Computed values

Compound & Symmetry & System & Method & Remark & Result & measured \\
\hline
chromium rhodium oxide (CrRhO$_{4}$) & Cmmm & - & HSE & - & calculated spin-resolved band gap (one channel) 2.53 eV & - \\
magnesium gallium tin arsenide (MgGa$_{2}$SnAs$_{4}$) & I-42m & substitutional terbium on the magnesium site, growth conditions most conducive to defect formation & r²SCAN+rVV10 with HSE06 band edges & - & formation energy at the VBM for charge state +1 1.41 eV; formation energy at the VBM for charge state 0 2.57 eV; formation energy at the VBM for charge state -1 4.40 eV & - \\
Rb2CdSnBr6 & R3 & - & GGA-PBEsol & - & average electron effective mass 0.32 mₑ & - \\
rhodium arsenide (RhAs$_{2}$) & Pnnm & - & r²SCAN & - & calculated electronic band gap 0.0 eV & RhAs2 (P21/c): optical gap = 1.15 eV (powder, 298 K, diffuse reflectance) \\
tetragonal K$_{2}$MgH$_{4}$ (001) contacted by tetragonal W$_{2}$B (001) & - & - & r²SCAN+rVV10 with HSE06 band edges & this method failed a lab check: a barrier's change between two metals on one substrate & electron injection barrier 1.23 eV; hole injection barrier 3.37 eV & - \\
PaV3O6 & R3 & - & r²SCAN+rVV10 & - & net spin moment 0.2 μ_B/atom & - \\
lithium plutonium iodide (LiPuI$_{3}$) & P2$_{1}$/m & - & HSE & - & calculated electronic band gap 0.5 eV & - \\
Li3LaSm2Se6 & C2/m & - & HSE & 4f levels left out & calculated electronic band gap 2.3 eV & - \\
mercury telluride (HgTe) & F-43m & at p = 1 GPa & r²SCAN & - & calculated electronic band gap 0.0 eV & HgTe (F-43m) at ambient pressure: band gap = 0 eV (a semimetal, at an unstated temperature) \\
Ag2CuBrCl3 & R-3m & - & HSE & - & max abs(m) in Cu atomic spheres 0.61 μB; max abs(m) in Br atomic spheres 0.12 μB & - \\
Y3Au2In & P4/mmm & +2% biaxial strain in the (100) plane & HSE & - & near-Fermi-level density of states (DOS, window half-width ≈ 0.2 eV) 0.462 states/eV per atom; elastic strain energy 9.373 meV atom⁻¹; average in-plane stress (tensile positive) 3.013 GPa & - \\
K2SiN2 & Ibam & - & r²SCAN & - & crystallographic density D$_{x}$ 2.71 g/cc; E$_{compound}$ − E$_{competing}$ phases 6 meV atom⁻¹; cohesive energy per atom 3.90 eV/atom & - \\
Sc4RhZn3 & Pmmm & - & r²SCAN & metallic, and in good metals electrons carry most of the heat & ratio of bulk modulus to shear modulus 1.99; v$_{l}$ 5.32 km/s; transverse sound velocity 2.92 km/s; mean sound speed 3.25 km/s; Debye temperature 370 K; glass limit of κ$_{lat}$ 0.90 W/(m K) & - \\
lanthanum copper selenide (LaCuSe$_{2}$) & P2$_{1}$/c & free carriers (electrons) & HSE06 with spin–orbit coupling & - & thermopower at room temperature for a doping level of 1e+18 cm⁻³ -389 μV/K; thermopower at room temperature for a doping level of 1e+19 cm⁻³ -201 μV/K; thermopower at room temperature for a doping level of 1e+20 cm⁻³ -75 μV/K; thermopower at room temperature for a doping level of 1e+21 cm⁻³ -38 μV/K & - \\
Mg$_{2}$MoO$_{4}$(SeO$_{3}$) & P2$_{1}$ & - & r²SCAN & signs depend on the cell's orientation & piezoelectric matrix element d$_{34}$ (strain-charge form) 1.8 pC/N; piezoelectric matrix element d$_{36}$ (strain-charge form) -4.4 pC/N & - \\
Sc$_{6}$TeSe$_{5}$ & C2/m & - & r²SCAN & - & modulus of rigidity 40.4 GPa; Young's modulus E 104 GPa; Poisson's ratio 0.29; crystallographic density D$_{x}$ 5.16 g/cc; K 81.0 GPa; universal anisotropy 2.0 & - \\
yttrium iron carbide (Y$_{7}$Fe$_{4}$C$_{9}$) & C2/m & - & r²SCAN & metallic, and in good metals electrons carry most of the heat & ratio of bulk modulus to shear modulus 1.84; v$_{l}$ 6.16 km/s; transverse sound velocity 3.46 km/s; mean sound speed 3.85 km/s; Debye temperature 465 K; glass limit of κ$_{lat}$ 1.2 W/(m K) & - \\
CaC$_{2}$O$_{2}$N$_{2}$ & R3c & - & HSE & - & calculated smallest valence-to-conduction band separation at the same k-point 5.24 eV; calculated band gap including spin-orbit coupling 5.23 eV & - \\
SrLaCoRuO6 & Pc & - & HSE & - & max abs(m) in Co atomic spheres 2.61 μB; max abs(m) in Ru atomic spheres 1.63 μB; max abs(m) in O atomic spheres 0.15 μB & - \\
rhombohedral BaBiO$_{3}$ & - & substitutional yttrium on the barium site, 1 in every 6 substituted & PET-OMat-S (machine-learned potential) & - & energy of substitution -1.8 eV & - \\
La$_{3}$GeBi & Cmcm & - & r²SCAN+rVV10 & - & net spin magnetic moment including spin–orbit interaction 0.98 μB per formula unit & - \\
La2Pt3Zn2 & Cmcm & - & r²SCAN & - & second-order elastic constant C$_{44}$ 15.0 GPa; second-order elastic constant C$_{55}$ 49.2 GPa; second-order elastic constant C$_{66}$ 7.2 GPa & - \\
bismuth selenide (Bi$_{2}$Se) & P-3m1 & - & PET-OMat-S+D3(BJ) (machine-learned potential) & - & cell volume per atom 31 Å³/atom & - \\
GaSnO2 & R-3m & - & r²SCAN & - & ρλ product along the least favorable axis 187 ×10⁻¹⁶ Ω m² & - \\
Sr2AuP & P21/m & - & r²SCAN with spin–orbit coupling & The undoped crystal's own electrons and holes change the coefficient by 10 μV/K or more up to 10¹⁹ per cm³ at 900 K, and the second set's often at heavier doping and lower temperature too. Those values hang on the gap, and on giving electrons and holes the same relaxation time. r2SCAN usually makes a gap too narrow. HSE06 gives these bands a gap of 1.18 eV & Seebeck coefficient S of the undoped material in its most conductive direction at 600 K -637 μV/K; Seebeck coefficient S of the undoped material in its most conductive direction at 900 K -463 μV/K; intrinsic Seebeck coefficient along the second most conductive axis at 600 K 98 μV/K; intrinsic Seebeck coefficient along the second most conductive axis at 900 K 133 μV/K; thermoelectric power of the undoped crystal along its least conducting principal axis at 600 K 128 μV/K; thermoelectric power of the undoped crystal along its least conducting principal axis at 900 K 11 μV/K & - \\
C14 TiZn$_{2}$ & - & - & r²SCAN & - & crystallographic density D$_{x}$ 6.70 g/cc; E$_{compound}$ − E$_{competing}$ phases -53 meV atom⁻¹; cohesive energy per atom 2.83 eV/atom; electronic DOS g(E$_{F}$) 0.47 per eV per atom & - \\
calcite-type VBO$_{3}$ & - & start: r²SCAN & spin-polarised G0W0 from r²SCAN (with r²SCAN+U's spin-orbit coupling added) & - & splitting between majority- and minority-spin CBMs in r²SCAN-based G0W0 with spin-orbit interaction 1.32 eV; energy of the lowest unoccupied d level above the conduction band minimum (G0W0 on r2SCAN, with SOC) 0.00 eV & - \\
CoPSe & Pbca & - & Boltzmann equation in r²SCAN+rVV10 & - & fraction of the phonon thermal conductivity carried by interband tunneling at room temperature (r2SCAN BTE) 0.73 %; anisotropy factor κ$_{lat}$(max)/κ$_{lat}$(min) at room temperature from the BTE with the r2SCAN meta-GGA 1.31; lattice thermal conductivity along the least conductive direction at room temperature (BTE, r2SCAN) 22.11 W/(m K); r2SCAN Boltzmann-equation mean phonon linewidth relative to frequency at room temperature 0.21 %; mean κ$_{lat}$ at room temperature obtained by solving the phonon Boltzmann equation with r2SCAN force constants 26.47 W/(m K) & - \\
mercury zinc cadmium selenide (HgZnCdSe$_{3}$) & Cc & -1% [010] uniaxial strain & TASK & - & calculated electronic band gap 1.3 eV & - \\
Ba$_{2}$IrCuS$_{4}$O$_{2}$ & C2/m & - & HSE & - & calculated electronic band gap 0.0 eV & - \\
pyrochlore Pt$_{2}$In$_{2}$O$_{7}$ & - & - & GW (G0W0 from r²SCAN) & - & calculated electronic band gap 3.6 eV & - \\
tungsten arsenide (W$_{3}$As$_{4}$) & C2/m & - & r²SCAN & - & electronic density of states N(E$_{F}$) with SO coupling 0.45 per eV per atom & - \\